First-principles data

r²SCAN predicts that cubic cadmium oxide (Fm-3m, No. 225) (-2% (001) biaxial strain) has a ρ of 8.341 g/cm^3, a nearest-neighbor distance averaged over all atoms of 2.306 Å, a minimum distance from O to its nearest neighbors of 2.306 Å, a d_max from O to its first coordination shell of 2.404 Å and a strain along the (001) plane normal of 2.165 %. Experimentally, unstrained CdO (rock-salt, Fm-3m) has a density of 8.15 g/cm³.
r²SCAN+rVV10 shifted to the HSE06 gap gives trigonal RbNaTeCl6 (P312, No. 149) a refractive index in the long-wavelength limit of 1.87, an ion-clamped dielectric constant of 3.51, an optical constant n at 589 nm of 1.96, a static electronic birefringence of 0.003, a 589 nm birefringence of 0.007 and an Abbe number V_d of 12.
PBEsol+DMFT at 300 K with a fixed double counting predicts that tetragonal Mn2Fe5Al (P4/mmm, No. 123) (double counting: fixed, bands: pbesol, kelvin: 300) has a percentage of magnetic-ion-derived states at the poorer edge of the DMFT gap E_g, reported as 0 if E_g is zero or set by a wide band of 0.00 %.
r²SCAN predicts that Li2AuSn2 (I41/amd) has a DOS at E_F of 0.27 per eV per atom.
r²SCAN+U predicts that triclinic CuMoF5 (P-1, No. 2) has a maximum on-site magnetic moment of 1.71 μ_B and a magnetisation μ_0M of 0.25 T.
DD-RSH-CAM gives a copper interstitial in zinc-blende silicon carbide a donor ionization energy (1+/0) of 0.04 eV.
r²SCAN gives Laves phase U2Fe3Ge (P63/mmc, No. 194) a DOS at the Fermi level (SOC included) of 1.12 per eV per atom.
r²SCAN gives the (100) orthorhombic ScNiGe surface (Pnma, No. 62) (without spin polarization) a work function Φ of 2.7 eV.
r²SCAN predicts that orthorhombic PtAgAu2 (Cmmm, No. 65) has an ε_2 at 0.5 eV excluding the intraband (Drude) term of 36, an ε_2 at 0.75 eV excluding the intraband (Drude) term of 36, an ε_2 at 1 eV excluding the intraband (Drude) term of 22, an ε_2 at 1.25 eV excluding the intraband (Drude) term of 24, an ε_2 at 1.5 eV excluding the intraband (Drude) term of 21 and an ε_2 at 2 eV excluding the intraband (Drude) term of 15.
r²SCAN+rVV10 predicts that K3PuSb2Te6 (C2/m) has a net magnetization of 0.0 μB/atom.
r²SCAN gives tetragonal Na6RaO4 (P42/nmc, No. 137) a formation energy of -1.5 eV/atom.
r²SCAN gives hexagonal BaZnSn (P-6m2, No. 187) an ε_2 at 3 eV excluding the intraband (Drude) term of 15 and an ε_2 at 5 eV excluding the intraband (Drude) term of 6.9.
r²SCAN + spin-orbit coupling gives conduction-band electrons in triclinic Ag2VO2(AsO4) (P-1, No. 2) a Seebeck coefficient at 900 K and a carrier concentration of 1e+18 cm⁻³ of -776 μV/K, a Seebeck coefficient at 900 K and a carrier concentration of 1e+19 cm⁻³ of -579 μV/K, a Seebeck coefficient at 900 K and a carrier concentration of 1e+20 cm⁻³ of -380 μV/K and a Seebeck coefficient at 900 K and a carrier concentration of 1e+21 cm⁻³ of -178 μV/K.
r²SCAN+rVV10 predicts that monoclinic RbMnPaSe4 (P21/m, No. 11) has an E above hull of 64 meV per atom, a cohesive energy of the solid of 4.48 eV/atom, a ρ of 5.69 g/cm^3 and a ΔH_f (incl. SOC) of -1.352 eV/atom.
r²SCAN+rVV10 gives triclinic potassium pentadecaphosphide (P-1, No. 2) a formation energy of -0.1 eV/atom.
HSE gives a copper interstitial in gamma-orthorhombic boron a (1+/0) CTL above the VBM of 2.17 eV and a donor ionization energy (1+/0) of 0.04 eV.
r²SCAN+rVV10 predicts that a Fm-3m NaBr(100)/Immm RbO(001) junction, coincidence cell 2 has a work per unit area to separate the interface into two free surfaces of 0.0930 J/m^2, a d_min (film–substrate) of 3.68 Å and an interface dipole barrier of 0.0531 eV.
r²SCAN+U predicts that triclinic Li8Mn2Pa2O11 (P1, No. 1) has a K_0 of 73 GPa.
BEEF-vdW gives rhombohedral W2VMoC4 (R3m, No. 160) an electronic DOS in a window of about ±0.2 eV centered on the Fermi energy of 0.584 states/eV per atom.
r²SCAN+rVV10 gives monoclinic NaHoCl4 (P2/c, No. 13) a m_h* (20° from a) of 2.3 m_e, a hole effective mass at 20° from the c* axis of 10 m_e and a b-axis hole mass m_h,b of 18 m_e.
r²SCAN gives La2Rh3CuP4 (P-4m2) an ε_2 at 3 eV excluding the intraband (Drude) term of 12 and an ε_2 at 5 eV excluding the intraband (Drude) term of 9.1.
r²SCAN gives monoclinic Au3In2Sn2 (C2/m, No. 12) a shear elastic modulus of 15.3 GPa, an elastic modulus of 42.6 GPa, a ν of 0.39, a ρ of 10.5 g/cm^3, a hydrostatic bulk modulus of 61.5 GPa and an elastic anisotropy (universal index) of 5.4.
HSE gives orthorhombic CuPdCl4 (Pbam, No. 55) a calculated direct gap E_g^dir of 2.59 eV.
r²SCAN predicts that monoclinic V2Pd3Au (Cm, No. 8) has a maximum on-site magnetic moment of 1.76 μ_B, a magnetisation μ_0M of 0.00 T and a spin polarization ratio at the Fermi energy (absolute value) of 0.00 %.
r²SCAN+rVV10 with HSE06 band edges predicts that phosphorus substituting for sulfur in orthorhombic RbKS (Pnma, No. 62) has an acceptor ionization energy (0/1−) of 2.12 eV and a (0/1−) CTL below the CBM of 1.29 eV.
GGA-PBEsol gives rhombohedral In3VO7 (R3m, No. 160) a formation energy of -1.9 eV/atom.
HSE06 + spin-orbit coupling predicts that hole carriers in rhombohedral LaAlH6 (R-3m, No. 166) has a highest power factor normalised by the relaxation time at 300 K of 16 ×10¹⁰ W/(m K² s), a highest power factor normalised by the relaxation time at 600 K of 45 ×10¹⁰ W/(m K² s) and a highest power factor normalised by the relaxation time at 900 K of 88 ×10¹⁰ W/(m K² s).
Boltzmann equation in r²SCAN, with Hf's mass set to 47.9 predicts that cotunnite hafnia (temperature: 300, mass of: Hf, mass: 47.9) has an average lattice thermal conductivity at 300 K (BTE, r2SCAN) with the atomic mass of one element changed of 8.46 W m⁻¹ K⁻¹, a lattice thermal conductivity along the most conductive direction at 300 K (BTE, r2SCAN, atomic mass of one element changed) of 9.12 W m⁻¹ K⁻¹, a minimum over directions of the lattice thermal conductivity κ_l at 300 K from r2SCAN Boltzmann transport with mass substitution on one element of 7.27 W m⁻¹ K⁻¹, a r2SCAN-BTE phonon thermal conductivity anisotropy factor (highest/lowest direction) at 300 K after changing the atomic mass of one element of 1.25, an isotopically pure average lattice thermal conductivity at 300 K (r2SCAN, BTE, one element's mass changed) of 8.48 W m⁻¹ K⁻¹ and a mean fractional linewidth ⟨Γ/ω⟩ at T = 300 K from the phonon BTE (r2SCAN, one element assigned a different mass) of 2.10 %.
r²SCAN+rVV10 gives LaCoSn2Bi (P4/mmm) a formation energy of -0.4 eV/atom.
HSE gives B2 LaAg an effective isotropic shear modulus μ of 21.0 GPa, an isotropic Young's modulus of 55.6 GPa, an isotropic Poisson's ratio of 0.322, an elastic stiffness coefficient c11 of 74.5 GPa, an elastic stiffness coefficient c12 of 40.9 GPa and an elastic stiffness coefficient c13 of 40.9 GPa. Measurements on it find a C11 of 60.3 GPa (270 K, elastic constant measurement) and a C12 of 43.2 GPa (270 K, elastic constant measurement).
r²SCAN with HSE06 band edges predicts that interstitial O in rhombohedral LaOF (R-3m) (remark: further charges may be stable) has a (0/2−) CTL above the VBM of 2.25 eV and a (0/2−) CTL below the CBM of 3.60 eV.
r²SCAN gives MgTi2O5 (Cmcm) an elastic modulus c44 of 26.4 GPa, an elastic modulus c55 of 93.9 GPa and an elastic modulus c66 of 14.4 GPa.